Calculated properties

1. BNb$_4$Zn in P4/mcc: DFT (r2SCAN) 4d-projected electron count per Nb site in the occupied bands 4.3, Nb 4d-band center vs. E$_F$ (occupied states) -1.98 eV, 3d-projected electron count per Zn site in the occupied bands 9.9, Zn 3d-band center vs. E$_F$ (occupied states) -7.20 eV, 2p-projected electron count per B site in the occupied bands 2.5, B 2p-band center vs. E$_F$ (occupied states) -3.05 eV
2. amorphous B44Ge36Si20 oxide: r²SCAN+rVV10 (remark: a learned potential made the glass) minimum thermal conductivity κ$_{min}$ at 300 K from the Cahill model 0.76 W/m·K, high-temperature k$_{min}$ from the Cahill model 0.82 W/m·K, P-wave velocity V$_P$ 3.99 km/s, transverse sound velocity 2.37 km/s
3. AgBi$_2$CuO$_2$Se$_2$ in P$\bar{4}$m2: hybrid DFT (HSE06) computed E$_g$ 1.1 eV
4. C$_2$IKN$_2$ in C2/m, -1% uniaxial strain along [010]: PET-OMat-S+D3(BJ) (machine-learned potential) E$_{strain}$ 0.246 meV atom⁻¹, uniaxial stress (tension positive) -0.219 GPa
5. F$_2$MoO in Immm: r²SCAN+U+rVV10 mean net atomic charge of Mo from Bader analysis 2.46 e, mean net atomic charge of O from Bader analysis -1.03 e, mean net atomic charge of F from Bader analysis -0.71 e
6. amorphous La2Si2O7 on monolayer WSe2: r²SCAN with hybrid band edges (remark: a learned potential made the glass; this method failed its lab check) electron injection barrier 2.345 eV, hole injection barrier 2.643 eV
7. CdInZr$_2$ in Cmmm: DFT (r2SCAN) plasma energy ħω_p 4.21 eV, r.m.s. Fermi speed 4.58 ×10⁵ m/s, product of resistivity and mean free path 13.4 ×10⁻¹⁶ Ω m², minimum plasma energy ħω_p 3.24 eV, maximum plasma energy ħω_p 4.72 eV, product of resistivity and electron mean free path along the most favourable axis 10.6 ×10⁻¹⁶ Ω m²
8. Ga$_4$InLa$_2$Pt$_3$ in P$\bar{4}$m2, neutral Pt$_{i}$, 30-atom cell: DFT (r2SCAN) near-Fermi-level density of states (DOS, window half-width ≈ 0.4 eV) 0.474 states/eV per atom
9. AgAl$_5$NiRh in P3m1, at 4 GPa: optB88-vdW near-Fermi-level density of states (DOS, window half-width ≈ 0.2 eV) 0.226 states/eV per atom
10. N$_2$TiZn in I$\bar{4}$2d, C$_{N}$, 1 in 16: PET-OMat-S (machine-learned potential) substitutional energy 3.5 eV
11. La$_3$N$_4$Nb$_2$P$_2$ in I4/mmm: DFT (r2SCAN) La 5d partial density of states at the Fermi level per eV per La atom 0.14, La 4f partial density of states at the Fermi level per eV per La atom 0.048, Nb 4d partial density of states at the Fermi level per eV per Nb atom 0.52, P 3p partial density of states at the Fermi level per eV per P atom 0.15, N 2p partial density of states at the Fermi level per eV per N atom 0.033
12. Ba$_2$Ca$_2$H$_5$RbS$_4$Sr$_2$ in Ccce, site: Sr: an estimate of Ce³⁺'s light (r²SCAN+U ΔSCF and a learned potential's force constants) estimated Ce³⁺ Stokes shift 0.22 eV, predicted full width at half maximum of each of the two Ce³⁺ emission sub-bands at 300 K 184 meV
13. C$_{14}$H$_2$F$_{10}$N$_2$O$_2$ in P2$_1$/c: r²SCAN+rVV10 magnitude of C$_Q$(O) 9.33 MHz, highest NQR transition frequency for O 2.77 MHz, V$_{zz}$ at the N nucleus -7.36 ×10²¹ V/m², asymmetry parameter of the electric field gradient at N 0.58, magnitude of C$_Q$(N) 3.64 MHz, highest NQR transition frequency for N 3.25 MHz
14. Co$_2$Pt in C2/m: DFT (r2SCAN) mean net atomic charge of Co from Bader analysis 0.28 e, mean net atomic charge of Pt from Bader analysis -0.56 e
15. La3NiRh2In2Sn in Amm2: DFT (r2SCAN) Sn 5s partial density of states at the Fermi level per eV per Sn atom 0.021, Sn 5p partial density of states at the Fermi level per eV per Sn atom 0.51
16. cubic CsPbCl$_3$(100) covered by cubic LaTe(100): r²SCAN+rVV10 (remark: this method failed a lab check: work of separation) work of separation per unit area 0.601 J m-2
17. O$_7$V$_2$W in Cm: r²SCAN+U mass per unit volume 5.33 g cm⁻³, formation energy with respect to competing phases 35 meV atom⁻¹; vs measured: O7V2W (monoclinic, C2): density 5.41 g/cm³ (directly measured, not X-ray)
18. NaInTiF6 in P312: hybrid DFT (HSE06) unit-cell parameter a 5.723 Å
19. CaCu8P4 in I4/m: DFT (r2SCAN) d$_{NN}$(Cu–P) 2.24 Å, d$_{NN}$(Ca–P) 3.27 Å
20. C7H12N2O6 in P21: r²SCAN+rVV10 effective mass of holes in the a direction 1.2 mₑ, hole effective mass along the b axis 35 mₑ
21. Al$_5$As$_3$Se$_3$ in Pmm2: a model fitted to full electron-phonon transport (PBEsol, on bands fitted to HSE06's) optimized power factor S²σ for electron doping (directional mean, model calibrated on full matrix elements) 12 μW/(cm K²)
22. MoNb2Si3Ge3 in C2: DFT (r2SCAN) mass per unit volume 7.203 g cm⁻³, average nearest-neighbor distance 2.598 Å, unit-cell parameter a 4.816 Å, lattice constant b 8.425 Å, lattice constant c 6.635 Å, β (conventional cell) 90.01 °
23. cubic perovskite O$_3$SiSr, n-type conduction: r²SCAN+SOC maximum power factor per unit relaxation time (PF/τ) at 300 K 2.4 ×10¹⁰ W/(m K² s), maximum power factor per unit relaxation time (PF/τ) at 600 K 6.8 ×10¹⁰ W/(m K² s), maximum power factor per unit relaxation time (PF/τ) at 900 K 12 ×10¹⁰ W/(m K² s)
24. N$_2$W in Fd$\bar{3}$m, Ta$_{W}$, in equilibrium with the phases into which the crystal would decompose: r²SCAN with HSE06 band edges energy of formation for net charge +1 with the electron chemical potential at the VBM 2.29 eV
25. MnSn$_4$ in I4/mmm: DFT (r2SCAN) J$_s$ 0.33 T, spin polarization at E$_F$ 11 %
26. PtSe$_4$Ta in P2/m: rev-vdW-DF2 heat of formation -0.5 eV per atom
27. Br$_6$KNiTl$_2$ in P2$_1$/c: r²SCAN+U+rVV10 Tl 6s partial density of states at the Fermi level per eV per Tl atom 0.82, Tl 6p partial density of states at the Fermi level per eV per Tl atom 0.042, Ni 3d partial density of states at the Fermi level per eV per Ni atom 0.073, Br 4p partial density of states at the Fermi level per eV per Br atom 0.56
28. Cu$_3$Ga$_4$Se$_8$ in P$\bar{4}$: DFT (r2SCAN) V/N 23 Å³ per atom
29. SrCaP2 in P-62m, Si on P's site, site 2e at 0 0 0.19: r²SCAN+rVV10 with HSE06 band edges ZPL energy for hole capture by the -1 charge state 0.61 eV, reorganization energy for hole capture by the q = -1 defect 0.22 eV, mean energy of the phonons coupled to hole capture by a centre of charge -1 31 meV, Huang–Rhys factor (lower bound) for hole capture in the -1 charge state 7.2, classical activation energy for non-radiative capture of a hole by the defect with charge -1 0.17 eV, free-to-bound emission peak (radiative hole capture, initial q = -1) 0.39 eV
30. AlAuV$_6$ in Pm$\bar{3}$: DFT (r2SCAN) ε′(633 nm) -0.36, ε″(633 nm) 30
31. Th2Zn17-type Fe$_{17}$Pr$_2$: DFT (r2SCAN) bulk resistivity times mean free path along the axis where the product is largest 19.8 ×10⁻¹⁶ Ω m², degree of spin polarization of the current 72 %
32. YbPtGa in Pnma: DFT (r2SCAN) stiffness coefficient c$_{11}$ 133 GPa, stiffness coefficient c$_{12}$ 79.2 GPa, stiffness coefficient c$_{13}$ 74.4 GPa, stiffness coefficient c$_{22}$ 162 GPa, stiffness coefficient c$_{23}$ 109 GPa, stiffness coefficient c$_{33}$ 156 GPa